Simulation summary

r2SCAN predicts that CoCuAl (space group I4mm) has a DOS within ~0.2 eV of E<sub>F</sub> of 0.432 states/eV per atom and a Fermi velocity averaged over the Fermi surface of 4.370 10⁵ m/s.

r2SCAN+rVV10 with HSE06 band edges gives the orthorhombic BaB<sub>2</sub>Se<sub>6</sub> (001)/cubic CaS (100) heterojunction a valence band offset ΔE<sub>v</sub> (positive if lower in CaS) of -0.531 eV and a conduction band offset ΔE<sub>c</sub> (positive if lower in CaS) of -1.34 eV.

r2SCAN gives tetragonal HgCdAs<sub>2</sub>P<sub>2</sub> (103) (space group #76) (remark: may be polar) a surface energy per unit area of 0.50 J m-2.

r2SCAN gives Rb2PrPuO6 (space group Fm-3m) a Pu–O nearest-neighbor distance of 2.01 Å, a Pr–O nearest-neighbor distance of 2.38 Å and a Rb–O nearest-neighbor distance of 3.11 Å.

LDA gives tetragonal MnCu<sub>2</sub>Ga (space group #123) a DOS within ~0.4 eV of E<sub>F</sub> of 0.476 states/eV per atom and a maximum spin magnetic moment on a single atom of 2.551 Bohr magnetons.

r2SCAN gives tetragonal CsRbH<sub>2</sub>Cl<sub>4</sub> (100) (space group #97) (3.6 Å thick) an E<sub>vac</sub> − E<sub>CBM</sub> of 1.18 eV.

PBEsol+DMFT at 600 K with a fixed double counting, paramagnetic gives rhombohedral NiScGa<sub>2</sub>S<sub>5</sub> (space group #160) a band gap of the paramagnetic state from DMFT of 0.0 eV, a DMFT mass renormalization of 3.92, a γ per formula unit (DMFT) of 17.1 mJ/(mol K²), a max. local √⟨m_z²⟩ (DMFT) of 1.05 Bohr magnetons and a largest screened local moment along one axis from paramagnetic DMFT of 0.67 Bohr magnetons.

r2SCAN+rVV10 gives a film of orthorhombic Y<sub>3</sub>Ge<sub>4</sub> (001) on cubic SrF<sub>2</sub> (111) a shortest nearest-neighbor distance across the interface of 2.24 Å and a potential step due to the interface dipole of 0.983 eV.

MACE-MPA-0 (machine-learned potential) gives Y4SeO2 (space group R-3m) an average volume per atom of 19.8 Å3/atom.

r2SCAN+U predicts that monoclinic CeTaO4 (space group P21/c) has an electron density-of-states effective mass of 2.4 m_e, an effective density of states in the conduction band at room temperature of 9.3e+19 cm^-3, an energy distance to the next-lowest conduction band with the same spin orientation of 0.00 eV, an energy offset to the CBM of the other spin channel of 0.03 eV, a density of states effective mass of holes of 22 m_e and a hole effective density of states (Nv) at room temperature of 2.6e+21 cm^-3.

r2SCAN+D3(BJ) predicts that trigonal LaHgO<sub>6</sub>I (space group #149) has a lowest zone-center optical phonon frequency (negative if imaginary) of -37.18 cm-1, a mean electronic dielectric constant ε<sub>∞</sub> of 4.016, an orientationally averaged refractive index in the long-wavelength limit of 2.004 and a birefringence Δn (n<sub>e</sub> − n<sub>o</sub>) of -0.139.

PBEsol gives tetragonal MgNa<sub>2</sub>SnS<sub>4</sub> (space group #82) a direction-averaged hole mass m<sub>h</sub> (harmonic mean) of 0.722 m_e, an isotropic shear modulus μ (Hill approximation) of 7.55 GPa, a modulus of elasticity (Hill average) of 20.59 GPa, an elastic stiffness coefficient c<sub>11</sub> of 61.53 GPa and an elastic stiffness coefficient c<sub>12</sub> of 25.45 GPa.

HSE06 predicts that Ba2ErPuO6 (space group C2/m) (remark: 4f levels left out) has a calculated band-gap energy of 3.13 eV.

r2SCAN predicts that hexagonal DyMgIn (10-10) (space group #189) (In termination above Dy and, on the other side, Mg termination above DyMgIn) has a γ<sub>avg</sub> of 1.21 J m-2 and an average of the principal surface stresses (mean of both faces, tension positive) of 0.7 N/m.

r2SCAN gives trigonal BaInGe (11-20) (space group #156) (6.8 Å thick) a mean NN distance of 2.932 Å, a slab thickness between the outermost nuclei of 4.846 Å and a closest atom–atom distance of 2.619 Å.

r2SCAN predicts that cubic CrSbTe (space group #198) has a Cr root mean square displacement (1D RMSD) at 298 K of 0.080 Å, a Sb root mean square displacement (1D RMSD) at 298 K of 0.083 Å and a Te root mean square displacement (1D RMSD) at 298 K of 0.081 Å.

In experiments on unstrained ScCo3B2 (P6/mmm), the volume is 10.27 Å³/atom (diffraction). HSE06 predicts that hexagonal ScCo<sub>3</sub>B<sub>2</sub> (space group #191) (under uniaxial strain of +3% in the [11-20] direction) has an average volume per atom of 10.1 Å3/atom.

OFR2 predicts that trigonal NbW<sub>4</sub>CN<sub>4</sub> (space group #156) (remark: doubtful: it includes the strain energy of another functional's geometry) has a heat of formation of -0.47 eV per atom.

r2SCAN gives orthorhombic Sc<sub>2</sub>Se<sub>3</sub> (space group #71) a square root of the a-axis mean-square displacement of Sc at 298 K of 0.085 Å, an rms displacement u<sub>rms</sub> of Sc along [010] at T = 298 K of 0.092 Å, an rms displacement of Sc along c at 298 K of 0.099 Å, a square root of the a-axis mean-square displacement of Se at 298 K of 0.084 Å, an rms displacement u<sub>rms</sub> of Se along [010] at T = 298 K of 0.109 Å and an rms displacement of Se along c at 298 K of 0.095 Å.

r2SCAN predicts that CaY2Mg (space group P4/mmm) has a DOS(E<sub>F</sub>) of 0.83 per eV per atom.

r2SCAN gives tetragonal Ag<sub>2</sub>MnGaS<sub>4</sub> (space group #82) an avg. Bader charge (Ag) of 0.47 e, an avg. Bader charge (Mn) of 1.25 e, an avg. Bader charge (Ga) of 1.32 e and an avg. Bader charge (S) of -0.88 e.

r2SCAN predicts that trigonal LaGa(PO<sub>4</sub>)<sub>2</sub> (space group #147) has a Frohlich constant for electrons of 36.3, a hole polaron coupling constant (Froehlich alpha) of 6.80 and an averaged LO-phonon energy E<sub>LO</sub> of 47 meV.

r2SCAN predicts that tetragonal TaZrCrRu (space group #99) has a magnetic moment of 0.20 Bohr magnetons per atom.

HSE06 gives germanium substituting for niobium (Ge<sub>Nb</sub>) in a-O<sub>71.43</sub>Nb<sub>28.57</sub> (remark: this method failed its lab check; a learned potential made the glass) a std. dev. of the 0/-1 charge transition level (above VBM, over sites) of 0.24 eV and a std. dev. of the -1/-3 charge transition level (above VBM, over sites) of 0.23 eV.